First-principles data

LiCuFeSnS4 (I-4, tetragonal); r2SCAN+U; volume: 20.7 Å³/atom
double perovskite Cs2AgInF6 (Fm-3m); r2SCAN + SOC; valence spin splitting: 0.00 meV; valence spin splitting coefficient α: 0.00 eV Å; conduction spin splitting: 0.00 meV; conduction spin splitting coefficient α: 0.00 eV Å
NpFeRh2 (P4/mmm, tetragonal); r2SCAN meta-GGA; unscreened plasma energy of free electrons: 4.62 eV; least unscreened plasma energy over polarisations: 4.42 eV; lowest plasmon: 11.91 eV; sunlight absorbed by an opaque piece: 43 %; daylight through a 10 nm film: 20 %; width of hyperbolic range: 0.00 eV
Ag2InGaTe2Se2 (C2); r2SCAN+rVV10; lattice thermal conductivity along a at 300 K by the Boltzmann equation in r2SCAN: 0.63 W/(m K); lattice thermal conductivity along b at 300 K by the Boltzmann equation in r2SCAN: 0.48 W/(m K); lattice thermal conductivity along c at 300 K by the Boltzmann equation in r2SCAN: 0.57 W/(m K); free path beyond which half of the heat is carried at 300 K by the Boltzmann equation in r2SCAN: 5.4 nm; mean lattice thermal conductivity with one isotope of each element at 300 K by the Boltzmann equation in r2SCAN: 0.57 W/(m K); share of the heat-carrying phonons' scattering that is by four-phonon collisions at 300 K by the Boltzmann equation in r2SCAN: 32.5 %
NaCaSiO3(OH) (P21, monoclinic), hole-type charge carriers; r2SCAN + SOC (remark: The holes are so heavy that they may hop rather than move in bands, which the calculation assumes); highest power factor over relaxation time (300 K): 14 ×10¹⁰ W/(m K² s); highest power factor over relaxation time (600 K): 17 ×10¹⁰ W/(m K² s); highest power factor over relaxation time (900 K): 16 ×10¹⁰ W/(m K² s)
beta-MgMoO4 (C2/m), +4.5% uniaxial strain along [100], other dimensions held; DFT-LDA; computed band gap: 3.68 eV; vs lab value: unstrained MgMoO4 (C2/m): band gap 4.97 eV (single crystal, optical absorption edge)
AcAg2Zn3 (P6/mmm, hexagonal); r2SCAN meta-GGA; permittivity at 633 nm (ε1): -6.1; permittivity at 633 nm (ε2): 19
Sc3Ni2Cu (P-3m1, trigonal); MACE-MPA-0 (machine-learned potential); shear modulus (Hill average): 43.40 GPa; Young's modulus (Hill average): 113.5 GPa; elastic constant C11: 154.2 GPa; elastic constant C12: 68.44 GPa; elastic constant C13: 71.78 GPa; elastic constant C33: 150.2 GPa
glassy Si0.43La0.24Nb0.19Al0.14O1.9; r2SCAN+rVV10 (remark: a learned potential made the glass); mean Born charge (Al): 2.85 e; mean Born charge (La): 4.13 e; mean Born charge (Nb): 5.14 e; mean Born charge (O): -2.01 e; mean Born charge (Si): 3.35 e
CuCr4TiSe8 (F-43m); r2SCAN meta-GGA; plasma frequency: 1.23 eV; rms Fermi velocity: 1.68 ×10⁵ m/s; resistivity times mean free path: 62.0 ×10⁻¹⁶ Ω m²; spin polarisation of current: 100 %
LaBiO4 (C2/c, monoclinic); r2SCAN meta-GGA; energy of formation: -2.16 eV/atom
MgRuSn (P4/nmm, tetragonal); r2SCAN meta-GGA; states at Fermi level with spin-orbit coupling: 0.42 per eV per atom